| Compound | Symmetry | System | Method | Remark | Result | observed |
|---|---|---|---|---|---|---|
| glassy Si0.95Zr0.05O1.381N0.413 | - | - | r²SCAN with HSE06's shift | a learned potential made the glass | calculated Tauc optical gap 5.04 eV; refractive index n at λ = 633 nm 1.640 | - |
| Pb3GeO6 | No. 148 | - | r2SCAN meta-GGA | - | directionally averaged hole effective mass (harmonic mean) 1.086 mₑ | - |
| Zn3BeS4 | I-42m | - | r2SCAN meta-GGA | - | Δa/a (%) per 1% ΔV/V 0.33; percentage change in lattice constant c for a volume change of 1% 0.33 | - |
| Cr3Si-type Nb3Sb | - | - | LAK | - | volume per atom 19 Å3/atom | volume = 18.19 Å³/atom (diffraction) |
| LuHf2ON3 | Cmcm | (023) surface | r2SCAN meta-GGA | - | surface energy 1.7 J m⁻² | - |
| CsMgCrF6 | P312 | - | r²SCAN+U | - | Cs-site V_zz -14.1 ×10²¹ V/m²; Cs quadrupolar asymmetry parameter η_Q 0.00; Cs NQCC (absolute value) 1.17 MHz; highest pure quadrupole resonance frequency of cesium 0.250 MHz; Mg-site V_zz 0.55 ×10²¹ V/m²; Mg quadrupolar asymmetry parameter η_Q 0.00 | - |
| Cu2P3O9 | No. 63 | - | HSE06 hybrid DFT | - | maximum magnitude of the atomic-sphere moment μ(Cu) 0.42 μB | - |
| Zr2Ru3Al | No. 123 | - | r2SCAN meta-GGA | - | incompressibility 200 GPa | - |
| Cu5PtCl12 | C2/m | - | r²SCAN+U+rVV10 | - | mean Bader charge on copper atoms 0.88 e; mean Bader charge on platinum atoms 1.06 e; mean Bader charge on chlorine atoms -0.45 e | - |
| Na6O(AsO4)Cl | No. 216 | - | r²SCAN shifted to the HSE06 gap | - | static refractive index n(0) 1.55; high-frequency dielectric constant 2.42; n at 589 nm 1.58; ν_d 30; direct absorption onset at α = 1 μm⁻¹ 3.71 eV; calculated onset energy in excess of the band gap E_g 0.06 eV | - |
| Ni5Pt7 | No. 12 | - | r2SCAN meta-GGA | - | calculated density 16.8 g/cc | - |
| Ca4OS3 | No. 31 | [100], [010] shear strain component = +2.4% | DFT (PBEsol) | - | strain energy 0.088 meV per atom; shear stress 0.045 GPa | - |
| Ca3Te2S | No. 164 | - | HSE06 hybrid DFT | - | high-frequency dielectric constant 5.46; refractive index n 2.34; double refraction 0.021; sub-gap reflectivity R 0.160; α_el 24.6 Å³ per formula unit | - |
| IrPt2 | No. 12 | - | SOGGA11 | - | volume per atom 15 Å3/atom | - |
| BaLaNiO4 | No. 107 | - | r²SCAN+U | - | calculated energy gap E_g in the insulating spin channel 2.37 eV | - |
| Co4ZnGa3 | R-3m | (11-20) surface, 6.0 Å film | HISS | doubtful | spin polarisation of the electronic states near the Fermi level 28.02 % | - |
| ordered Ba0.5Sr0.5AgH3 | No. 15 | - | r2SCAN meta-GGA | - | hole effective mass m_h* at 7° from the (100) normal 0.20 mₑ; valence-band hole effective mass at an angle of 7° to c 0.54 mₑ; hole effective mass along b 4.5 mₑ | - |
| AgCuAl2Se4 | I-42m | Co on Cu's site | HSE06 hybrid DFT | - | (+1/0) charge transition level above the VBM 1.04 eV; (+1/0) charge transition level below the CBM 0.71 eV | - |
| TlYI4 | No. 12 | - | r²SCAN+rVV10 | - | volume per atom 43 Å3/atom | - |
| CaLa2YRh | No. 123 | - | r2SCAN meta-GGA | - | interband imaginary permittivity ε″ at 0.5 eV 62; interband imaginary permittivity ε″ at 0.75 eV 43; interband imaginary permittivity ε″ at 1 eV 27; interband imaginary permittivity ε″ at 1.25 eV 22; interband imaginary permittivity ε″ at 1.5 eV 17; interband imaginary permittivity ε″ at 2 eV 15 | - |
| Bi4SnTe7 | No. 164 | temperature: 300 K | r²SCAN+rVV10 | - | median MFP of heat-carrying phonons 22 nm; median phonon group velocity (heat-carrying modes) 1.2 km/s; median lifetime of heat-carrying phonons 17 ps | - |
| CsCuCrF6 | Imma | - | r²SCAN+U shifted to the HSE06 gap | - | direct absorption onset at α = 1 μm⁻¹ 4.75 eV; calculated onset energy in excess of the band gap E_g 0.69 eV; direct absorption onset at α = 10 μm⁻¹ 5.61 eV; absorption coefficient at 589 nm from direct transitions 0.00 per μm; maximum theoretical PV efficiency for a 0.5-micrometer-thick absorber (direct absorption only) 0.0 % | - |
| EuPt2Si2 | P4/nmm | - | r²SCAN+U | - | avg. spin mag. moment per Eu (own + induced) 7.1 μB | - |
| ordered Ba0.8Sr0.2S | No. 71 | - | r²SCAN+rVV10 | - | average self-force constant of Ba 78 N/m; average self-force constant of Sr 66 N/m; average self-force constant of S 65 N/m | - |